Computed values

crystal & symmetry & system & theory & volume [Å3/atom] & measured \\
\hline
ordered Ga0.625Al0.375P & Amm2, No. 38 & -3% axial strain in the [001] direction & HSE06 hybrid DFT & 20.2 & - \\
SmOBr & P4/nmm & - & GAM & 23.8 & volume = 20.50 Å³/atom (diffraction) \\
Pd2V & Immm, No. 71 & - & r2SCAN meta-GGA & 14.4 & volume = 14.18 Å³/atom (diffraction) \\
NpNiBaO6 & C2, No. 5 & - & r²SCAN+U & 15.6 & - \\